Computed values

Calculations on HgBF4 (C2/m) with DFT-HSE06 yield a calculated band-gap energy of 4.5 eV.
Calculations on KNaS (P6̄2m) with DFT-r2SCAN yield a total magnetic moment per atom of 0.0 μB/atom.
Calculations on NbFeAs (F4̄3m) with DFT-PBEsol yield a νH of 0.287, a longitudinal sound speed in the polycrystalline material of 6.461 km s⁻¹, an isotropic aggregate VS of 3.528 km s⁻¹ and a Debye temperature from elastic constants of 476.1 K.
With time-dependent r2SCAN, we obtain for Mo2Ru5BeB2 (P4/mbm) a main peak position of the TDDFT energy-loss function of 27.7 eV.
With DFT-PBEsol, we obtain for Ba2TiSnO6 (P4/mmm) (-0.75% uniaxial strain along [100]) an E(ε) − E(0) of 0.651 meV atom⁻¹ and a uniaxial stress σ (positive in tension) of -1.899 GPa.
With DFT-r2SCAN, we obtain for V4WGaC4 (P-6m2) (no spin) a calculated density of 8.05 g/cm3, an E_coh per atom of 6.51 eV/atom and a density of states at the Fermi energy of 0.332 per eV per atom.
Calculations on PbSn(CN2)2 (Pmc21) with r2SCAN+rVV10 yield a conduction-band density of states effective mass of 1.21 m₀, an electron effective mass in the lightest direction of 0.61 m₀, a m*e along the heaviest axis of 0.74 m₀, a splitting between the lowest and next conduction bands at the conduction band minimum of 0.00 eV, a hole density-of-states effective mass of 5.68 m₀ and an effective hole mass mh* along the direction of smallest mass of 0.26 m₀.
Calculations on CdZn₃S₄ (Cm) with Stillinger-Weber (force field) yield a mean atomic volume of 21 A^3/atom.
Calculations on RuIrSi₂ (P4/mmm) with AM05 yield a mean density of states in a window of roughly ±0.2 eV centred on EF of 0.646 states/eV per atom and an average electron speed at the Fermi level of 3.559 10⁵ m/s.
With DFT-HSE06, we obtain for InGa₂AsP₂ (Cm) a calculated minimum direct band gap of 1.76 eV.
With DFT-r2SCAN, we obtain for Pt₄B₃ (R3m) a calculated density of 15.62 g/cm3, an E_coh per atom of 6.04 eV/atom and a density of states at the Fermi energy of 0.20 per eV per atom.
Calculations on Ta₆GeSi (Pm3̄) (+2% (001) biaxial strain) with MACE-MPA-0 (machine-learned potential) yield an E(ε) − E(0) of 15.26 meV atom⁻¹ and a mean in-plane stress σ∥ (positive = tensile) of 6.942 GPa.
With r2SCAN+U, we obtain for KFe₃TiO₇ (P312) a formation enthalpy of -2.1 eV/atom.
With r2SCAN+rVV10, we obtain for RbInBr₃ (R3̄) a total magnetic moment per atom of 0.0 μB/atom.
Calculations on rock-salt KBr with DFT (LDA) yield a mean atomic volume of 33 A^3/atom. Experimentally, it has a volume of 35.94 Å³/atom (diffraction).
With PBE+D3(BJ), we obtain for cubic BAs a me* of 0.29 m₀.
With DFT-r2SCAN, we obtain for hexagonal MnNiGa a total magnetic moment per atom of 1.3 μB/atom.
With DFT-r2SCAN, we obtain for CaYN₃ (Cm) a calculated minimum direct band gap of 0.69 eV.
With r2SCAN+rVV10, we obtain for Ni2PdO6 (P-31m) a mean atomic volume of 10 A^3/atom.
With r2SCAN+rVV10, we obtain for As₂O₃ (C2) a calculated density of 3.98 g/cm3 and an E_coh per atom of 4.22 eV/atom. Measurements on As2O3 (arsenolite, Fd-3m) find a density of 3.89 g/cm³ (molecular As2O3 form). Measurements on As2O3 (arsenolite, Fd-3m) find a cohesive energy of 4.1007 eV per atom (0 K).
With PBE0@PBE, we obtain for Si_Ge× (site 3 of 3) in GeSi₃ (P3m1) (supercell of 48 atoms) a calculated largest gap near EF of 1.511 eV and a calculated ε(lowest unoccupied) − ε(highest occupied) of 1.511 eV.
Calculations on RuNi₂Cu₂ (C2/m) with DFT-PBEsol yield a mean atomic volume of 11 A^3/atom.
With DFT-PBEsol, we obtain for sphalerite ZnTe (under 1 GPa pressure) a νH of 0.312, a longitudinal sound speed in the polycrystalline material of 3.901 km s⁻¹, an isotropic aggregate VS of 2.037 km s⁻¹ and a Debye temperature from elastic constants of 225.1 K. Experiment gives ZnTe (F-43m) at ambient pressure a Poisson's ratio of 0.3 (isotropic average of measured elastic constants) and a longitudinal speed of sound of 3.8 km/s (298 K). Experiment gives ZnTe (sphalerite, F-43m) at ambient pressure a Debye temperature of 226 K (0 K).
With DFT-PBE, we obtain for a (001) slab of GaN (around 8 angstroms thick, outermost gallium swapped out for titanium) a mean density of states in a window of roughly ±0.2 eV centred on EF of 0.410 states/eV per atom.
Calculations on lithium niobite (LiNbO₂) with DFT-PBE yield a mean atomic volume of 10 A^3/atom. Measurements on LiNbO2 (P63/mmc) find a volume of 9.66 Å³/atom (diffraction).
With DFT-r2SCAN, we obtain for GdRu₃Si₂ (P6/mmm) a total magnetic moment per atom of 1.0 μB/atom.
With DFT-r2SCAN, we obtain for Li₂SnGeO₄ (I4̄2m) a mean atomic volume of 12 A^3/atom.
With PBE+D3(BJ), we obtain for 1T-TiTe₂ (P3̄m1) a calculated density of 6.677 g/cm3, a nearest-neighbor distance averaged over all atoms of 2.748 Å, an a-axis lattice constant of 3.696 Å, a unit-cell edge length c of 6.370 Å and a Ti-site bond length averaged over the 6 nearest neighbours of 2.748 Å. Measurements on it find a density of 6.24 g/cm³ and a = 3.77, c = 6.49 Å (hexagonal).
Calculations on FeGa3O6 (Cm) with DFT-r2SCAN yield a site magnetic moment (max.) of 3.79 Bohr magnetons, a magnetization of 0.00 T and a min(E_non-FM) − EFM of -84 meV per magnetic atom.
With PBE+D3(BJ), we obtain for a two-dimensional (2D) nanosheet of CdGeI₆ (P312) (2-layer-thick film) a cleaving energy of 0.2 J m⁻².
Calculations on Ga(NH₃)₂F₃ (C2/m) with optB86b-vdW yield a formation enthalpy of -1.2 eV/atom.
Calculations on HgPtF6 (R-3m) with DFT-HSE06 yield a total magnetic moment per atom of 0.0 μB/atom.